r²SCAN+rVV10 predicts that triclinic C6H12Cl6N8O2P6 in P-1 has a mean atomic volume of 12.8 Å^3/atom. Experimentally, C6H12Cl6N8O2P6 (P-1) has a volume of 13.02 Å³/atom (120 K, diffraction).